Calculated properties

| Crystal | Symmetry | Method | Result | expt. |
|---|---|---|---|---|
| hexagonal BaIr<sub>3</sub>Ge<sub>2</sub> | P6/mmm, No. 191 | r²SCAN | wavelength of the reflectance dip 660 nm; R at the reflectance dip 60 % | - |
| trigonal CrTiAsO<sub>6</sub> | P-31c, No. 163 | r2SCAN+U | 1D u<sub>rms</sub>(Cr) at 0 K 0.036 Å; 1D u<sub>rms</sub>(Ti) at 0 K 0.039 Å; 1D u<sub>rms</sub>(As) at 0 K 0.032 Å; 1D u<sub>rms</sub>(O) at 0 K 0.050 Å | - |
| tetragonal strontium niobium oxynitride | P4<sub>2</sub>/mcm, No. 132 | HSE | theoretical energy gap 1.4 eV | SrNbO2N (alloy, I4/mcm): band gap = 1.9 eV (optical absorption edge) |
| monoclinic MnSn<sub>2</sub>Te<sub>4</sub> | C2/m, No. 12 | r2SCAN+rVV10 | C<sub>46</sub> 6.6 GPa | - |